DFT results

We ran r2SCAN on a random alloy of ScCo0.5Pt0.5Si in Pnma and found that its volume per atom is 15.6 Å³/atom. When In3Al5PAs7 in Pm, no. 6 is calculated with MACE-MPA-0 (machine-learned potential), the volume per atom is 25.1 Å³/atom. When AgPSe in Pnma, no. 62 (+0.8% equibiaxial strain in (001)) is calculated with MACE-MPA-0 (machine-learned potential), the volume per atom is 23.3 Å³/atom. We ran r2SCAN on ZnSnP2 (zinc tin diphosphide) in Cm, no. 8 and found that its volume per atom is 22.6 Å³/atom. We ran PET-OMat-S (machine-learned potential) on ordered In0.5Al0.5N in R3m, no. 160 (-1.6% equibiaxial strain in (10-10)) and found that its volume per atom is 13.0 Å³/atom. When TaNiB in Cmcm is calculated with r2SCAN, the volume per atom is 11.0 Å³/atom. When Ba4LaS5 in I4/m is calculated with r²SCAN+rVV10, the volume per atom is 30.7 Å³/atom. We ran EAM (force field) on Fe2Co in P-6m2 and found that its volume per atom is 11.5 Å³/atom. When rock-salt uranium(III) nitride is calculated with AM05, the volume per atom is 13.8 Å³/atom. Measurements on it find a volume of 14.62 Å³/atom (diffraction). When Al3Ni2 in Immm, no. 71 (-2% equibiaxial strain in (100)) is calculated with HSE06 (remark: doubtful: it relaxed to a cell whose proportions differ from the given one's by over 8%), the volume per atom is 13.1 Å³/atom. When Cs2TiO3 (cesium metatitanate) in Cmce, no. 64 is calculated with r2SCAN, the volume per atom is 22.7 Å³/atom. We ran BLYP+D3(BJ) on Cd5S2SeTe2 in Cm, no. 8 and found that its volume per atom is 29.0 Å³/atom.